Computed values

* Li2Mg2Si4O11 in No. 2: HSE06 calculated VBM–CBM gap 6.96 eV
* HfVSe2Te2 in Cm: HSE06+D3(BJ) calculated VBM–CBM gap 0.00 eV
* Li2Mo3Te4 (lithium molybdenum telluride) in No. 2: HSE06 calculated VBM–CBM gap 1.39 eV
* Cr2CdC in R3m, on the lattice of Cr2AlC: rMS-RPBEl calculated VBM–CBM gap 0.00 eV
* ZnTe1−xSx (x = 0.378) in No. 216, randomly mixed alloy: HSE06 calculated VBM–CBM gap 2.16 eV
* TiO2-II in Pbcn: HSE06 calculated VBM–CBM gap 4.24 eV [experiment: TiO2 (Pbcn): band gap = 3.18 eV (powder, nanostructure, valence-loss EELS and UV-VIS diffuse reflectance)]
* Si6P2S9 in No. 5: HSEsol calculated VBM–CBM gap 2.96 eV
* CaVMnP2 (calcium vanadium manganese phosphide) in No. 119: HSE06 calculated VBM–CBM gap 0.00 eV
* L12 TiPd3 in Pm-3m, +2% biaxial strain in the (001) plane, other dimensions held: HSE06 calculated VBM–CBM gap 0.00 eV
* CrPSe3 in No. 62: HSE06 calculated VBM–CBM gap 0.69 eV
* Sm2ErYP4 in P2/m: HSE06 (remark: 4f levels left out) calculated VBM–CBM gap 0.00 eV
* SrSnV2WO11 in Cc: DD-RSH-CAM with spin-orbit coupling calculated VBM–CBM gap 6.03 eV
* Pd2Cd in P63/mmc: PBEsol calculated VBM–CBM gap 0.00 eV
* Lu3S4 (lutetium sulfide) in No. 65: r²SCAN calculated VBM–CBM gap 0.00 eV
* KMgAlAs2 (potassium magnesium aluminum arsenide) in No. 66: HSE06 calculated VBM–CBM gap 2.10 eV
* Ge7Si9 in No. 6: HSE06 calculated VBM–CBM gap 0.98 eV